DFT results

[DFT (r2SCAN)] Al2SiO5 (#58): lattice constant a = 7.791 Å, lattice constant b = 7.897 Å, lattice constant c = 5.558 Å, density = 3.148 g/cm³, mean distance to the nearest neighbour = 1.700 Å, mean distance from Al to its 5 nearest neighbours = 1.870 Å [lab value: a = 7.793, b = 7.897, c = 5.556 Å (single crystal, single-crystal X-ray diffraction, on the paper's own axes), density = 3.2 g/cm³ (andalusite, approximate)]
[DFT (r2SCAN)] Y3Zn2Al2Ge4As (P2/m), (001) surface: surface energy = 0.8 J/m²